hybrid DFT (HSE06) run on C₆H₆O₄ (P2₁/m, monoclinic) finished: theoretical VBM–CBM gap = 5.74 eV
DFT (r2SCAN) run on RbNa₃WO₅ (C2/m, monoclinic) finished: mh* (3° from a) = 5.2 m_0, hole effective mass along b = 6.8 m_0, effective hole mass along a direction tilted 3° from the normal to the a–b plane = 22 m_0
DFT (r2SCAN) run on Zr₂Zn₃Al (Fmmm, orthorhombic) finished: σ_abs/V for a small spherical nanoparticle in water at λ = 400–700 nm = 16 μm²/μm³, σ_abs/V for a small spherical nanoparticle in water at λ = 700–1350 nm = 6.0 μm²/μm³
DFT (r2SCAN) run on Ti₂MnSi₂ (P4/mbm, tetragonal) finished: CIELAB lightness L* = 75, redness (a*) = 2, yellowness (b*) = 0.00, CIELAB chroma = 2
DFT (r2SCAN) run on CuTi4Al5 (P4/mmm), +1.5% shear strain between [001] and [110] finished: theoretical VBM–CBM gap = 0.00 eV
DFT (r2SCAN) run on SrScO(AsO4) (C2/c) finished: Fröhlich coupling constant α for electrons = 2.49, electron-polaron binding energy Eb = 155 meV, polaron mass for electrons = 0.85 m_0, average ħω_LO = 60 meV
optB88-vdW run on Li₃InAl₂Te₆ (I4̄, tetragonal) (remark: doubtful: it includes the strain energy of another functional's geometry) finished: heat of formation = -0.73 eV per atom
vdW-DF2 run on La₃Se₄ (I4̄3d, cubic) finished: heat of formation = -2.05 eV per atom; vs experiment: formation enthalpy = -1340 kJ/mol (298 K)
DFT (r2SCAN) run on defect chalcopyrite ZnGa₂Te₄ finished: heat of formation = -0.47 eV per atom
DFT (r2SCAN) run on AgVWO₆ (P3̄1c, trigonal) finished: rate of change of the band gap with pressure = -31.5 meV/GPa, theoretical volume deformation potential of the band gap aV = 2.24 eV, theoretical hydrostatic deformation potential of the lowest direct gap (dE/d ln V) = 2.16 eV, K = 71.1 GPa
DFT (r2SCAN) run on InGaN₂ (I4̄2d, tetragonal) finished: mean In Bader volume = 14.9 Å³, mean Ga Bader volume = 9.6 Å³, mean N Bader volume = 14.4 Å³
r2SCAN + SOC run on Be₂Si₂AsP₃ (C2, monoclinic), p-type carriers finished: peak τ-scaled power factor σS²/τ at room temperature under the constraint abs(S) ≥ 100 μV K⁻¹ = 15 ×10¹⁰ W/(m K² s)
DFT (r2SCAN) run on Hf₃Tc₂In (P4/mmm, tetragonal) finished: hafnium 5d occupation number per atom = 3.0, occupied Hf 5d band center relative to the Fermi level = -2.26 eV, technetium 4d occupation number per atom = 6.2, occupied Tc 4d band center relative to the Fermi level = -2.00 eV, indium 5s occupation number per atom = 1.1, occupied In 5s band center relative to the Fermi level = -6.39 eV
r2SCAN + SOC run on V₃Au (Cmmm, orthorhombic) finished: magnetic anisotropy constant K = 0.84 MJ/m³, magnetocrystalline energy = 0.15 meV per magnetic atom
HSE06 + SOC run on Ba₄Sn₂O (P2₁/m, monoclinic) finished: zero-doping Seebeck coefficient at room temperature in the third most conductive principal direction = -19 uV/K, zero-doping Seebeck coefficient at 600 K in the third most conductive principal direction = -65 uV/K, zero-doping Seebeck coefficient at 900 K in the third most conductive principal direction = -93 uV/K
DFT (r2SCAN) run on KSmP4O12 (C2/c) finished: modulus of elasticity in shear = 29.6 GPa, elastic modulus (E) = 68.9 GPa, Poisson's ratio (μ) = 0.16, mass per unit volume = 3.48 g/cc, K = 32.9 GPa, elastic anisotropy index Aᵁ = 0.54
r2SCAN+rVV10 run on RuAu₃P₃ (P3̄1m, trigonal) finished: mass per unit volume = 11.56 g/cc, ΔE vs. competing phases = 264 meV/atom, cohesive energy (E_coh) = 4.20 eV per atom, total density of states (TDOS) at EF = 0.36 per eV per atom
DFT (r2SCAN) run on Ti₂WRh₉ (R3m, rhombohedral) (remark: metallic, and in good metals electrons carry most of the heat) finished: bulk modulus divided by modulus of rigidity = 1.93, longitudinal speed of sound = 6.20 km s⁻¹, vt = 3.43 km s⁻¹, average elastic wave velocity vm = 3.82 km s⁻¹, Debye temperature = 472 K, lower limit of lattice thermal conductivity = 1.3 W/m-K
DFT (r2SCAN) run on AgRuO₃ (R3̄, rhombohedral), (101̄4)-oriented surface, terminated by O over O and RuO, from the bulk band edges finished: conduction band minimum below the vacuum level = 5.19 eV
DFT-PBEsol run on TiWPtAl₅ (Pmm2, orthorhombic) (remark: without LO-TO splitting) finished: top zone-centre optical mode = 387 1/cm
HSE06 + SOC run on Ag2SeF6 (C2/m), holes finished: maximum S²σ/τ at room temperature = 7.2 ×10¹⁰ W/(m K² s), maximum S²σ/τ at 600 K = 21 ×10¹⁰ W/(m K² s), maximum S²σ/τ at 900 K = 37 ×10¹⁰ W/(m K² s)
r2SCAN+rVV10 run on CaAu₂GeSe₄ (I222, orthorhombic) finished: layer thickness z_max − z_min from atomic coordinates = 3.06 Å, center-to-center distance between adjacent layers in the bulk = 4.39 Å, minimum interatomic separation between neighbouring layers = 3.31 Å
DFT (r2SCAN) run on TcAl₁₂ (Im3̄, cubic) finished: 11 component of the elastic stiffness tensor in Voigt notation = 204 GPa, 12 component of the elastic stiffness tensor in Voigt notation = 52.3 GPa, 44 component of the elastic stiffness tensor in Voigt notation = 86.8 GPa
r2SCAN+U+rVV10 run on KCu₂HfBr₈ (P1̄, triclinic) finished: net spin moment = 0.00 μB/atom
r2SCAN+U run on rutile MoO2 (P42/mnm) finished: modulus of elasticity in shear = 99 GPa, elastic modulus (E) = 263 GPa
DFT (r2SCAN) run on La₂AlSn₂ (Immm, orthorhombic) finished: heat of formation = -0.71 eV per atom
r2SCAN+U run on K₂MgMnF₆ (Fm3̄m, cubic) finished: net spin moment = 0.00 μB/atom
r2SCAN+rVV10 with HSE06 band edges run on CdIn₄P₄Se (R3m, rhombohedral), V_{In}, Wyck. 3a, frac. coords. 0 0 0.59 finished: number of unpaired electrons in the -2 charge state = 1, number of unpaired electrons in the -3 charge state = 0.00
DFT (r2SCAN) run on Cs₂FeCuH₆ (P3̄m1, trigonal) finished: electron band mass = 2.70 m_0
DFT (r2SCAN) run on K₂Pb(BO₃)₂ (R3̄m, rhombohedral) finished: principal EFG component Vzz at the B site = 2.71 ×10²¹ V/m², quadrupole asymmetry parameter for boron = 0.00, magnitude of the B quadrupole coupling constant = 2.66 MHz, position of the highest-frequency peak in the boron NQR spectrum = 1.33 MHz, principal EFG component Vzz at the O site = -10.2 ×10²¹ V/m², quadrupole asymmetry parameter for oxygen = 0.94
r2SCAN+rVV10 run on TlCuS (P4/nmm, tetragonal), constrained to the TlCuSe lattice (remark: doubtful) finished: softest optical mode frequency at q = 0 (negative if unstable) = 23.14 1/cm
DFT (r2SCAN) run on Ru₄Ir (P6̄m2, hexagonal), Pd_{Ru} (site 1 of 5), 4.17% Pd-doped finished: a-axis length = 2.713 Å, lattice parameter c = 21.54 Å, average distance from the impurity site to the 12 nearest atoms = 2.709 Å, volumetric strain based on volume per atom = 0.244 %